Computed values

When Sc4HfTaCo6 in I4/mmm is calculated with SevenNet-0 (machine-learned potential), the C44 is 25.11 GPa, the ν_VRH is 0.405, the v_L (polycrystal) is 4.504 km s⁻¹, the transverse wave speed c_T in a polycrystalline solid is 1.797 km s⁻¹ and the Debye temperature from elastic constants is 244.9 K.
We ran PET-OMAD-S (machine-learned potential) on SnGe4S3Te2 in R3m and found that its C44 is 23.74 GPa, its ν_VRH is 0.314, its v_L (polycrystal) is 3.484 km s⁻¹, its transverse wave speed c_T in a polycrystalline solid is 1.815 km s⁻¹ and its Debye temperature from elastic constants is 212.9 K.
When BaIr2Pd in R3m is calculated with MACE-MPA-0 (machine-learned potential), the C44 is 13.59 GPa and the ν_VRH is 0.327.
We ran SevenNet-0 (machine-learned potential) on Zr₃Ru₂Ir in P4/mmm, No. 123 and found that its C44 is 35.51 GPa, its maximum zone-centre phonon frequency ω_max of the modelled cell is 176.0 1/cm, its ν_VRH is 0.447, its v_L (polycrystal) is 4.531 km s⁻¹, its transverse wave speed c_T in a polycrystalline solid is 1.399 km s⁻¹ and its Debye temperature from elastic constants is 181.5 K.
We ran GGA-PBEsol on TiPtCuAl in F4̄3m, No. 216 and found that its C44 is 99.62 GPa and its ν_VRH is 0.384.
We ran PET-OMat-S (machine-learned potential) on V2SiGeO4 in R-3m (1 + 1 superlattice) (remark: doubtful: it relaxed to a cell whose proportions differ from the given one's by over 8%) and found that its C44 is 41.58 GPa, its ν_VRH is 0.341, its v_L (polycrystal) is 6.382 km s⁻¹, its transverse wave speed c_T in a polycrystalline solid is 3.135 km s⁻¹ and its Debye temperature from elastic constants is 454.6 K.
We ran PET-OMat-S (machine-learned potential) on Nb₄C₃P in R3̄m, No. 166 and found that its C44 is 116.1 GPa, its ν_VRH is 0.292, its v_L (polycrystal) is 7.341 km s⁻¹, its transverse wave speed c_T in a polycrystalline solid is 3.980 km s⁻¹ and its Debye temperature from elastic constants is 566.9 K.
When Li₂InAlS₄ in I4̄, No. 82 is calculated with MACE-MPA-0 (machine-learned potential), the C44 is 33.41 GPa, the maximum zone-centre phonon frequency ω_max of the modelled cell is 404.9 1/cm, the ν_VRH is 0.283, the v_L (polycrystal) is 5.151 km s⁻¹, the transverse wave speed c_T in a polycrystalline solid is 2.832 km s⁻¹ and the Debye temperature from elastic constants is 336.7 K.
We ran PET-OMat-S (machine-learned potential) on SrBe₂P₂ in I4/mmm, No. 139 and found that its C44 is 20.75 GPa, its ν_VRH is 0.281, its v_L (polycrystal) is 5.762 km s⁻¹, its transverse wave speed c_T in a polycrystalline solid is 3.183 km s⁻¹ and its Debye temperature from elastic constants is 411.9 K.
We ran PET-OMat-S (machine-learned potential) on BaAuGaSn₂ in I4mm, No. 107 and found that its C44 is 28.52 GPa, its ν_VRH is 0.321, its v_L (polycrystal) is 3.111 km s⁻¹, its transverse wave speed c_T in a polycrystalline solid is 1.596 km s⁻¹ and its Debye temperature from elastic constants is 177.1 K.
When K₄GaBr₅ in I4, No. 79 is calculated with PET-MAD-S 1.6 (machine-learned potential), the C44 is 4.59 GPa, the ν_VRH is 0.271, the v_L (polycrystal) is 2.923 km s⁻¹, the transverse wave speed c_T in a polycrystalline solid is 1.639 km s⁻¹ and the Debye temperature from elastic constants is 165.0 K.
We ran MACE-MPA-0 (machine-learned potential) on Sc₃ZnGa₃Ge₂ in P6̄2m, No. 189 and found that its C44 is 50.96 GPa, its ν_VRH is 0.321, its v_L (polycrystal) is 4.792 km s⁻¹, its transverse wave speed c_T in a polycrystalline solid is 2.461 km s⁻¹ and its Debye temperature from elastic constants is 313.3 K.
When MgCuCd₂Se₄ in I4̄2m, No. 121 is calculated with MACE-MPA-0 (machine-learned potential), the C44 is 21.31 GPa, the maximum zone-centre phonon frequency ω_max of the modelled cell is 240.0 1/cm, the ν_VRH is 0.347, the v_L (polycrystal) is 3.544 km s⁻¹, the transverse wave speed c_T in a polycrystalline solid is 1.716 km s⁻¹ and the Debye temperature from elastic constants is 190.3 K.
When InAlS₂ in I4/mcm, No. 140 is calculated with PET-OMAD-S (machine-learned potential), the C44 is 22.69 GPa, the ν_VRH is 0.216, the v_L (polycrystal) is 4.266 km s⁻¹, the transverse wave speed c_T in a polycrystalline solid is 2.569 km s⁻¹ and the Debye temperature from elastic constants is 301.5 K.
We ran PET-OMAD-S (machine-learned potential) on SrMgGa₄ in P6̄m2, No. 187 and found that its C44 is 25.63 GPa, its ν_VRH is 0.297, its v_L (polycrystal) is 3.837 km s⁻¹, its transverse wave speed c_T in a polycrystalline solid is 2.060 km s⁻¹ and its Debye temperature from elastic constants is 249.7 K.
When ZrTiZn₂Si₄ in P4mm, No. 99 is calculated with PET-OMAD-S (machine-learned potential), the C44 is 86.02 GPa, the ν_VRH is 0.225, the v_L (polycrystal) is 6.494 km s⁻¹, the transverse wave speed c_T in a polycrystalline solid is 3.866 km s⁻¹ and the Debye temperature from elastic constants is 519.9 K.
We ran PET-MAD-S 1.6 (machine-learned potential) on CaLu₂SbN in P4/mmm, No. 123 and found that its C44 is 38.60 GPa, its ν_VRH is 0.267, its v_L (polycrystal) is 4.112 km s⁻¹, its transverse wave speed c_T in a polycrystalline solid is 2.320 km s⁻¹ and its Debye temperature from elastic constants is 277.6 K.
We ran EAM (force field) on Pd₅Ag₄ in I4/mmm, No. 139 and found that its C44 is 59.18 GPa, its ν_VRH is 0.377, its v_L (polycrystal) is 4.175 km s⁻¹, its transverse wave speed c_T in a polycrystalline solid is 1.855 km s⁻¹ and its Debye temperature from elastic constants is 249.4 K.
When SrZrO2S in P4mm is calculated with SevenNet-l3i5 (machine-learned potential), the C44 is 25.77 GPa, the ν_VRH is 0.322, the v_L (polycrystal) is 5.752 km s⁻¹, the transverse wave speed c_T in a polycrystalline solid is 2.947 km s⁻¹ and the Debye temperature from elastic constants is 367.7 K.
When CaCu₂Al in P6₃/mmc, No. 194 is calculated with PET-OMAD-S (machine-learned potential), the C44 is 16.64 GPa, the ν_VRH is 0.259, the v_L (polycrystal) is 4.656 km s⁻¹, the transverse wave speed c_T in a polycrystalline solid is 2.654 km s⁻¹ and the Debye temperature from elastic constants is 330.9 K.
When TaTi3P2 in I4mm is calculated with GGA-PBEsol, the C44 is 98.52 GPa, the ν_VRH is 0.280, the v_L (polycrystal) is 6.513 km s⁻¹, the transverse wave speed c_T in a polycrystalline solid is 3.602 km s⁻¹ and the Debye temperature from elastic constants is 491.0 K.
We ran SevenNet-l3i5+D3(BJ) (machine-learned potential) on ScBiO₂I₂ in P4mm, No. 99 and found that its C44 is 4.44 GPa and its ν_VRH is 0.319.
We ran SevenNet-l3i5 (machine-learned potential) on ZrNbTiN₃ in P3̄m1, No. 164 and found that its C44 is 104.9 GPa, its ν_VRH is 0.295, its v_L (polycrystal) is 7.946 km s⁻¹, its transverse wave speed c_T in a polycrystalline solid is 4.283 km s⁻¹ and its Debye temperature from elastic constants is 642.6 K.
We ran GGA-PBEsol on B1 yttrium monosulfide and found that its C44 is 23.62 GPa, its ν_VRH is 0.302, its v_L (polycrystal) is 5.814 km s⁻¹, its transverse wave speed c_T in a polycrystalline solid is 3.096 km s⁻¹ and its Debye temperature from elastic constants is 377.2 K. Experimentally, YS (Fm-3m) has a C44 of 30 GPa, a Poisson's ratio of 0.284 (single crystal, isotropic average of ultrasonic single-crystal elastic constants), a longitudinal speed of sound of 5.79 km/s (from the elastic constants, on a single crystal), a transverse speed of sound of 3.181 km/s (single crystal, isotropic average of ultrasonic single-crystal elastic constants) and a Debye temperature of 387 K (NaCl structure, from elastic constants).
When Cd₅HgZn₂Se₈ in P3m1, No. 156 is calculated with Stillinger-Weber (force field), the C44 is 24.02 GPa, the ν_VRH is 0.284, the v_L (polycrystal) is 3.969 km s⁻¹, the transverse wave speed c_T in a polycrystalline solid is 2.179 km s⁻¹ and the Debye temperature from elastic constants is 242.9 K.
We ran PET-OMat-S (machine-learned potential) on Fe8Co2SnSi in I4/mmm and found that its C44 is 93.81 GPa, its ν_VRH is 0.292, its v_L (polycrystal) is 5.558 km s⁻¹, its transverse wave speed c_T in a polycrystalline solid is 3.014 km s⁻¹ and its Debye temperature from elastic constants is 437.0 K.
We ran PET-OMAD-S (machine-learned potential) on Sc₄Ir₂Tl in R3̄m, No. 166 and found that its C44 is 50.05 GPa, its ν_VRH is 0.352, its v_L (polycrystal) is 4.159 km s⁻¹, its transverse wave speed c_T in a polycrystalline solid is 1.985 km s⁻¹ and its Debye temperature from elastic constants is 246.4 K.
When Mg₃HfAu₄ in P4/mmm, No. 123 is calculated with PET-OMAD-S (machine-learned potential), the C44 is 58.36 GPa and the ν_VRH is 0.346.
When BeAg₂PbSe₄ in I4̄, No. 82 is calculated with GGA-PBEsol, the C44 is 21.00 GPa, the ν_VRH is 0.370, the v_L (polycrystal) is 3.512 km s⁻¹, the transverse wave speed c_T in a polycrystalline solid is 1.594 km s⁻¹ and the Debye temperature from elastic constants is 184.2 K.
When Ta₇Pd₆ in R3̄m, No. 166 (cell parameters taken from Ta₇Ni₆) is calculated with MACE-MPA-0 (machine-learned potential), the C44 is 65.99 GPa, the ν_VRH is 0.365, the v_L (polycrystal) is 5.452 km s⁻¹, the transverse wave speed c_T in a polycrystalline solid is 2.510 km s⁻¹ and the Debye temperature from elastic constants is 344.2 K.
When Fr₂ZnCdAs₂ in P6̄m2, No. 187 (2:2 superlattice) is calculated with r²SCAN, the C44 is 11.63 GPa, the ν_VRH is 0.258, the v_L (polycrystal) is 2.885 km s⁻¹, the transverse wave speed c_T in a polycrystalline solid is 1.647 km s⁻¹ and the Debye temperature from elastic constants is 167.7 K.